First-principles data

At the r2SCAN+U level, Ra2YCr3O8 (P4/mmm) shows a daylight transmittance of a 10 nm film of 79 %, a spectral width of the hyperbolic regime of 0.16 eV and a mean ε2 over 800–2500 nm (interband only, no Drude term) of 0.59.
At the DFT (r2SCAN) level, the (101) surface of LaRu2Si2 (I4/mmm) (ending in Si over Ru) shows a work function φ of 4.59 eV.
At the HSE06 with spin–orbit coupling level, the MgS$_{0.9375}$Se$_{0.0625}$–zinc selenide heterointerface, coherently strained to (001)-oriented GaAs shows a conduction band offset of ZnSe with respect to MgS$_{0.9375}$Se$_{0.0625}$ of -0.536 eV, a valence band offset of MgS$_{0.9375}$Se$_{0.0625}$ with respect to ZnSe of -1.49 eV, a calculated bandgap of MgS$_{0.9375}$Se$_{0.0625}$ of 4.35 eV and a calculated bandgap of ZnSe of 2.32 eV.
At the vdW-DF-C09 level, the (110) surface of AgBSe2 (I-42d) (8.0 Å film) (remark: doubtful: it includes the strain energy of another functional's geometry) shows an E$_{surf}$ of 0.40 J m-2.
According to DFT (r2SCAN), Y$_3$IrS$_2$ (I4/mmm, No. 139) has a DOS at the Fermi level of 0.63 per eV per atom.
At the DFT (LDA) level, gamma′-Ni3Al (Pm-3m) (+2% biaxial strain in the (001) plane) shows a magnetic moment per atom of 0.11 μB per atom. Experimentally, unstrained Ni3Al (L12, Pm-3m) has a saturation moment per atom of 0.0575 μB.
At the DFT (r2SCAN) level, CuGaCr4S8 (F-43m) (remark: not the ground state) shows a largest local magnetic moment (spin contribution) of 2.886 μB. When it is measured, the ordered moment is 2.47 μB (for Cr, 2 K, powder neutron diffraction).
According to TASK, ordered BiSbS$_{0.5}$Te$_{2.5}$ (P2/m, No. 10) has a calculated E$_g$ (direct) of 0.666 eV.
At the DFT (r2SCAN) level, YCuS$_2$(001) surface (Pnma, No. 62) (top layer Cu, then half a plane of S and 2 Y) shows a mean in-plane tensile surface stress of 0.3 N/m.
At the DFT (r2SCAN) level, Zr$_4$CuP(101) surface (P4/mcc, No. 124) (top layer 2 Zr, then CuP) shows a mean in-plane tensile surface stress of 1.9 N/m.
At the r2SCAN+rVV10 level, KLi2(OH)3 (P21/m) shows a C11 of 74.8 GPa, a C12 of 22.9 GPa, a C13 of 23.3 GPa, a C22 of 84.9 GPa, a C23 of 18.8 GPa and a C33 of 69.4 GPa.
At the DFT (r2SCAN) level, SrNi$_2$Ge$_2$(103) surface (I4/mmm, No. 139) (top layer Ni, then Ge) shows a surface relaxation Δz of the outer Ni atoms (relative to the slab center, outward positive) of -0.47 Å.
According to hybrid DFT (HSE06), Sc$_2$Se$_2$Te (R3m, No. 160) has a calculated band gap E$_g$ of 1.05 eV.
According to rVV10, ordered WSe$_{1.25}$Te$_{0.75}$ (P3m1, No. 156) (+2% uniaxial strain along [1-100]) has a lowest Γ-point phonon frequency excluding acoustic modes (imaginary reported as negative) of 13.42 cm^-1.
At the DFT-PBEsol level, HgPbSeTe (R3m, No. 160) (remark: without LO-TO splitting) shows a highest optical phonon frequency at Γ of 144 cm^-1.
At the r2SCAN+rVV10 level, P6/mmm YSi2(11-20) on F-43m AlAs(110) shows a shortest interatomic distance across the interface of 2.48 Å and an interfacial dipole shift of -0.74 eV.
According to DFT (r2SCAN), Cu$_4$ZnIn (F$\bar{4}$3m, No. 216) has a DOS at the Fermi level of 0.40 per eV per atom.
According to r2SCAN+rVV10, Y$_3$Ag$_4$ScS$_8$ (R$\bar{3}$m, No. 166) has a bulk modulus divided by modulus of rigidity of 4.10, a longitudinal sound velocity v$_L$ of 4.48 km/s, a S-wave velocity V$_S$ of 1.92 km/s, a Debye-averaged speed of sound of 2.17 km/s, a Debye temperature θ$_D$ of 236 K and a κ$_{min}$ of 0.62 W/mK.
According to DFT (r2SCAN), CsZnF$_3$(10$\bar{1}$0) surface (P6$_3$/mmc, No. 194) has an E$_{surf}$ of 0.48 J m-2.
At the DFT (r2SCAN) level, Pb$_2$Pd(SeO$_3$)$_2$Cl$_2$ (P2$_1$/c, No. 14) shows an optical dielectric constant of 4.43, an ionic part of the relative permittivity of 9.66, an index of refraction of 2.10, a birefringence of 0.049, a sub-gap reflectivity R of 0.127 and an electronic polarizability of 30.6 Å³ per formula unit.
At the r2SCAN+U+rVV10 level, Cs3Rb3MnCl8 (R-3m) shows a VBM offset between the two spin channels of 0.85 eV and a CBM offset between the two spin channels of 0.18 eV.
According to r2SCAN+rVV10, a-(PbO)$_{0.75}$(Ga$_2$O$_3$)$_{0.25}$ (remark: a learned potential made the glass) has a Cahill minimum lattice thermal conductivity at 300 K of 0.44 W/mK, a Cahill-Pohl minimum thermal conductivity at high temperature of 0.45 W/mK, a longitudinal acoustic velocity of 2.70 km/s and a transverse elastic wave velocity of 1.44 km/s.
At the DFT (r2SCAN) level, MgAg7Al4 (P-3m1) shows a n(Ag 4d) per atom summed over filled states of 9.8, a silver 4d band centre (filled states only, Fermi level at zero) of -5.81 eV, a n(Al 3p) per atom summed over filled states of 2.7 and an aluminum 3p band centre (filled states only, Fermi level at zero) of -3.76 eV.
According to DFT (r2SCAN), YAg$_3$Pd$_4$O$_{12}$ (Im$\bar{3}$, No. 204) has a Pd–O nearest-neighbor distance of 2.04 Å, an Ag–O nearest-neighbor distance of 2.08 Å and an Y–O nearest-neighbor distance of 2.58 Å.
According to DFT (r2SCAN), the (01-12) surface of VCo2Ni (R-3m) (ending in 2 Co over VNi) has a work function φ of 4.81 eV.
According to r2SCAN+rVV10, NiS$_6$F$_2$ (C2/m, No. 12) (at 300 K) has a cubic anharmonicity of the forces at classical thermal amplitudes as a percentage of the harmonic term of 16, a percent of heat-carrying phonon scattering due to four-phonon processes of 32 and a percentage contribution of tunneling to thermal conductivity of 12.
At the r2SCAN+rVV10 level, CsPb2HgBr8 (P-1) shows a Hg–Br nearest-neighbor distance of 2.56 Å, a Pb–Br nearest-neighbor distance of 2.84 Å, a nearest-neighbour spacing d(Br–Br) of 2.93 Å and a Cs–Br nearest-neighbor distance of 3.49 Å.
At the r2SCAN+rVV10 level, Sn$_2$TeS$_2$ (C2/m, No. 12) shows a S-wave velocity of the polycrystalline material of 1.716 km/s and a θ$_D$ from elastic constants of 192.5 K.
At the WC level, NbAu$_2$ (I4/mmm, No. 139) shows a lowest Γ-point phonon frequency excluding acoustic modes (imaginary reported as negative) of 90.60 cm^-1.
According to DFT (r2SCAN), Co$_4$PdSe$_8$ (I$\bar{4}$m2, No. 119) has a lattice parameter along the a axis of 7.047 Å and a length of lattice vector c of 9.987 Å.
According to r2SCAN and r2SCAN+rVV10, RbSH (P21/m) has a total (electronic + ionic) dielectric constant of 5.5.
According to r2SCAN+rVV10, CsGaS$_3$ (P2$_1$/c, No. 14) has a band-gap shift per unit pressure of 22.3 meV/GPa, a calculated band-gap deformation potential dE_g/d ln V of -0.36 eV, a calculated volume deformation potential of the minimum direct band gap of -0.76 eV and a bulk modulus under hydrostatic loading of 16.2 GPa.